Within DFT-r2SCAN, cubic Zn₄OS₃ in P4̄3m is found to have a powder d_eff of 0.78 pm/V, a largest nonlinear optical coefficient d with fundamental and second harmonic polarised in the same direction of 1.07 pm/V, an index of refraction (n) of 2.32 and a Miller's ratio of 0.009 pm/V.
A (100) film of Ba3Pd7In2 (about 14 Å thick (on the ordered crystal's own axes), with Ga for the outermost In) was studied in DFT-PBEsol, where its theoretical Eg equals 0.00 eV.
Within DFT-r2SCAN, tetragonal Mo₅As₄ in I4/m is found to have an energy below which phonons contribute half of the electrical resistivity at 77 K of 17 meV.
Within r2SCAN+rVV10, monoclinic MgBiRbTe₃ in P2₁/m is found to have a cell volume per atom of 37.9 Å³/atom.
CaMg(TeO3)2 in C2/c was studied in DFT-r2SCAN, where its √⟨u²⟩ per Cartesian component for Ca at 298 K equals 0.103 Å, its √⟨u²⟩ per Cartesian component for Mg at 298 K equals 0.116 Å, its √⟨u²⟩ per Cartesian component for Te at 298 K equals 0.117 Å and its √⟨u²⟩ per Cartesian component for O at 298 K equals 0.136 Å.
Within DFT-r2SCAN, orthorhombic Cu₃PdLa₂ in Fmmm is found to have a modulus of elasticity in shear of 15 GPa and a Young's modulus E of 42 GPa.
Within r2SCAN+rVV10, Cu(001)/Ta-terminated tungsten carbide-structured TaN(101̄1) is found to have a work of separation (WoS) of 3.65 J/m2, a work of adhesion (capped at twice the metal surface energy) of 3.65 J/m2, a contact angle (CA) of 36 ° and an interlayer distance at the interface of 2.23 Å.
a L21 Co₂FeSi(110)/cubic Nb₃Al₂C(110) junction was studied in r2SCAN+rVV10, where its work of interfacial separation equals 3.68 J/m2, its closest atomic contact across the interface equals 2.00 Å and its contact potential equals 0.505 eV.
AgBiO2 in P63/mmc was studied in DFT-r2SCAN, where its energy above the hull (EAH) equals 102 meV atom⁻¹, its atomisation energy per atom equals 3.47 eV per atom, its density equals 7.88 g/cc and its spin-orbit-corrected formation energy per atom equals -0.638 eV per atom.
Within r2SCAN+rVV10 shifted to the HSE06 gap, C15H21BrO in P21 is found to have a n(589 nm) at 33° from c of 1.66, an index of refraction for b-polarized light (589 nm) of 1.67 and a refractive index at 589 nm in a direction 35° from the a axis of 1.71.
Within DFT-r2SCAN, orthorhombic MoW₂ in Fmmm is found to have a plasma frequency of 7.41 eV, an RMS Fermi velocity of 8.87 ×10⁵ m/s, a ρλ of 8.41 ×10⁻¹⁶ Ω m², a minimum unscreened plasma frequency of 7.11 eV, a plasma frequency along the direction where it is highest of 7.66 eV and a ρ × λ (best axis) of 7.71 ×10⁻¹⁶ Ω m².
tetragonal NiRh₂ZnC in P4/mmm was studied in WC, where its density of states within about 0.2 eV of the Fermi energy equals 0.263 states/eV per atom.
caesium silver indium chloride double perovskite in Fm3̄m was studied in DFT (LDA), where its unit-cell edge length a equals 10.193 Å. As measured, it has a = 10.469 Å (213 K, diffraction).
Within DFT-r2SCAN, hexagonal Hf₄C₂SbTe in P6̄m2 is found to have a Hf 5d orbital occupancy per atom of 3.0, a C 2p orbital occupancy per atom of 3.4, a band center ε_2p − EF of occupied C states of -3.73 eV, a Sb 5s orbital occupancy per atom of 1.5, a band center ε_5s − EF of occupied Sb states of -9.90 eV and a Sb 5p orbital occupancy per atom of 3.6.
Y6InP2S3 in C2/m was studied in DFT-r2SCAN, where its 400–700 nm absorption cross section per volume of a sphere in water in the small-particle limit equals 21 μm²/μm³ and its 700–1350 nm absorption cross section per volume of a sphere in water in the small-particle limit equals 11 μm²/μm³.
The (100) surface of ZrO2 in P42/nmc (ending in ZrO2 over ZrO2, from the bulk band edges) was studied in DFT-HSE06, where its surface ionisation energy equals 6.64 eV.
Within DFT-PBEsol, orthorhombic Zn₆Sc₄SiGe in Fmm2 is found to have a formation energy from the elements of -0.51 eV per atom.
Within r2SCAN + SOC, Cu3TaTe2S2 in Cmm2 is found to have a SOC-induced valence-band spin splitting of 8 meV, a valence-band spin-splitting strength αv of 0.24 eV Å, a spin splitting of the conduction band of 31 meV and a conduction band spin splitting parameter αc of 0.48 eV Å.
Within DFT-r2SCAN, cubic RhBiS in P2₁3 is found to have a formation energy from the elements of -0.49 eV per atom.
orthorhombic In₃Zn₃Co₃ZrHf₂ in Imm2 was studied in DFT-PBEsol, where its theoretical Eg equals 0.00 eV.
Within DFT-r2SCAN, the trigonal Ga₂AgSc₃ (112̄1) surface in P3̄m1 is found to have a surface energy of 1.40 J/m2.
Y2CoAs in Amm2 was studied in DFT-r2SCAN, where its magnitude of CQ(As) equals 44.6 MHz and its highest As NQR frequency equals 22.5 MHz.
Within DFT-r2SCAN, Ti3RhC in Imma is found to have a shortest Ti–C bond length of 2.11 Å and a shortest Ti–Rh bond length of 2.44 Å.
tetragonal Sn₂CuPdY in I4̄m2 was studied in DFT-r2SCAN, where its ε2^inter(0.5 eV) equals 20, its ε2^inter(0.75 eV) equals 24, its ε2^inter(1 eV) equals 23, its ε2^inter(1.25 eV) equals 14, its ε2^inter(1.5 eV) equals 15 and its ε2^inter(2 eV) equals 12.
Within r2SCAN+rVV10, cubic Ta₄GaTe₄Se₄ in F4̄3m is found to have an EFG asymmetry parameter η at the Te site of 0.00, an EFG tensor eigenvalue Vzz for Se of 0.10 ×10²¹ V/m² and an EFG asymmetry parameter η at the Se site of 0.00.
monoclinic VCr₂MnCa₂O₈ in Pc was studied in r2SCAN+U, where its density equals 4.75 g/cc and its decomposition energy ΔEd (compound minus competing phases) equals 36 meV atom⁻¹.
Within DFT-PBEsol, the monoclinic GdO₂ (010) surface in C2/m (film 7.8 angstroms in thickness) is found to have a magnetization M of 2.33 μB/atom.
Within DFT-r2SCAN, the (100) surface of half-Heusler ScPtSb in F-43m (ending in ScSb over Pt, from the bulk band edges) is found to have a surface ionisation energy of 3.74 eV.
Within DFT-r2SCAN, hexagonal La₂B₃Br in P6̄m2 is found to have a formation energy from the elements of -0.96 eV per atom.
Zr2Se3S3 in Pm was studied in r2SCAN+rVV10, where its bulk modulus B equals 38 GPa.
trigonal Ti₂MnBa₃O₈ in P3̄m1 was studied in r2SCAN+U, where its bulk modulus B equals 87 GPa.
SrCaNi4F12 in C2/m was studied in DFT-r2SCAN, where its cell volume per atom equals 13.2 Å³/atom.